DFT results

Formula; Space group; Case; Functional; Remark; Result; experimental value
hcp titanium; -; at 9 GPa; PET-MAD-S 1.6 (machine-learned potential); -; lowest Γ-point phonon frequency excluding acoustic modes (imaginary reported as negative) 105.1 1/cm; -
zinc-blende BeSe; F-43m; at 8 GPa; PBEsol; -; "Poisson's ratio (Hill) 0.272; aggregate compressional wave velocity V_P 6.328 km/s; transverse sound velocity v_t of the polycrystalline aggregate 3.542 km/s; Debye characteristic temperature from elastic data 470.9 K"; -
MgAl2O4 spinel; Fd-3m; -; SCAN; doubtful: it includes the strain energy of another functional's geometry; E_form -3.4 eV atom⁻¹; formation enthalpy -548.76 kcal/mol (298 K)
Li3As; Fm-3m; -; PBEsol; -; lowest Γ-point phonon frequency excluding acoustic modes (imaginary reported as negative) 191.9 1/cm; -
VMnB3; Cmcm, No. 63; -; r2SCAN; -; E_form -0.7 eV atom⁻¹; -
GaIBr4Cl4; P1, No. 1; -; rev-vdW-DF2; -; density 3.35 g cm⁻³; -
lithium-doped CuI containing 20 mol% CuBr, with a dopant concentration of 10^17.3 cm⁻³, grown at 270 °C and anion share 0.8; -; -; VASP (PBEsol with hybrid band edges); -; "log10 hole carrier concentration (cm-3) 18.68; log₁₀(compensating charge density/cm⁻³) 17.69"; -
NbP; I41md; -; PBEsol; -; "G_Hill 115.4 GPa; isotropic Young's modulus in the Voigt–Reuss–Hill (VRH) scheme 291.0 GPa; elastic constant C11 347.7 GPa; elastic constant C12 166.9 GPa; elastic constant C13 134.2 GPa; elastic constant C33 279.6 GPa"; C11 350 GPa (tetragonal non-centrosymmetric, single crystal, 77 K, ultrasound pulse-echo), C33 280 GPa (tetragonal, 1.8 K, ultrasound pulse-echo with density)
Fe4HgBi12; Im-3, No. 204; -; PBE; -; magnetization M 0.0 μB/atom; -
Cr(OH)2; I4_122, No. 98; -; HSE06, on r2SCAN's cells; -; pressure coefficient of the HSE06 band gap 30.2 meV per GPa; -
ScAu3; P6_3/mmc, No. 194; -; MACE-MPA-0 (machine-learned potential); -; E_form -0.6 eV atom⁻¹; -
ordered Mo3Si0.5Ge0.5; Pm-3, No. 200; -; r2SCAN; -; mean atomic volume 15 A^3/atom; -
α-magnesium hydride; P4_2/mnm, No. 136; at 7.5 GPa; PBEsol; -; mean atomic volume 9 A^3/atom; MgH2 (P42/mnm) at ambient pressure: volume 10.27 Å³/atom (diffraction)
LaBiO2Cl2; P4/nmm, No. 129; -; HSE06; -; calculated energy gap 3.3 eV; -
CePO4; P6222; -; r2SCAN+U; the magnetic order is undecided; magnetization M 0.1 μB/atom; -
Na2LiAuO2; Ibam; -; HSE06+D3; -; calculated energy gap 2.0 eV; -
xenotime yttrium phosphate; I4_1/amd, No. 141; -; PBEsol; without LO-TO splitting; maximum zone-center phonon frequency (no LO-TO splitting) 1031 1/cm; highest zone-centre phonon 1058 cm⁻¹ (Raman)
BaSeS2; P-42_1m, No. 113; -; r2SCAN; -; ε_∞ (r2SCAN) 6.31; -
YPtSi; P63/mmc; -; r2SCAN; -; magnetization M 0.0 μB/atom; -
LuY2H4; P-3m1, No. 164; -; r2SCAN; -; E_form -0.6 eV atom⁻¹; -
BaCaNI; R3m, No. 160; -; HSE06; -; calculated minimum direct band gap 2.81 eV; -
D022 TaPd3; I4/mmm, No. 139; (112) facet; r2SCAN+rVV10; -; electron work function 5.0 eV; -
RbCdScSe3; Cmcm, No. 63; -; r2SCAN+rVV10; -; E_form -1.4 eV atom⁻¹; -
CaPd; Cmcm, No. 63; -; r2SCAN; -; "flat-surface absorptance averaged over the solar spectrum 43 %; LSPR quality factor −ε′/ε″ (λ = 633 nm) 0.50; power reflection coefficient at 633 nm 58 %; visible light transmittance of a film 10 nm thick 40 %"; -
Sc3CuC; Pm-3m; -; r2SCAN+rVV10; -; "maximum local magnetic moment 0.18 Bohr magnetons; magnetization 0.22 T; magnitude of the spin polarisation P at the Fermi energy 13 %; ferromagnetic stabilization energy relative to the lowest competing magnetic order 20.2 meV per magnetic atom"; -
copper(I) perrhenate (CuReO4); P2/c, No. 13; -; r2SCAN; -; "density 7.97 g cm⁻³; energy relative to the most stable decomposition products -6 meV per atom; atomisation energy per atom 5.24 eV atom⁻¹"; CuReO4 (phase not stated): density 5.7 g/cm³
SrCaW2O8; I-4, No. 82; -; PBE; -; mean atomic volume 14 A^3/atom; -
Na2Cd3Te4; P-43m, No. 215; at 0.5 GPa; PBEsol; doubtful; static dielectric constant 11; -
CsKSi2H6; R-3m, No. 166; -; r2SCAN; -; "density 1.86 g cm⁻³; atomisation energy per atom 2.66 eV atom⁻¹"; -
TiGe2O6; C2; +3% uniaxial strain along [001]; PBEsol; -; calculated minimum direct band gap 4.173 eV; -
LuGaF6; R-3, No. 148; -; r2SCAN; -; "density 5.14 g cm⁻³; energy relative to the most stable decomposition products 27 meV per atom; atomisation energy per atom 5.18 eV atom⁻¹"; -
ZrCrGe; P4/nmm, No. 129; -; r2SCAN; -; magnetization M 0.0 μB/atom; -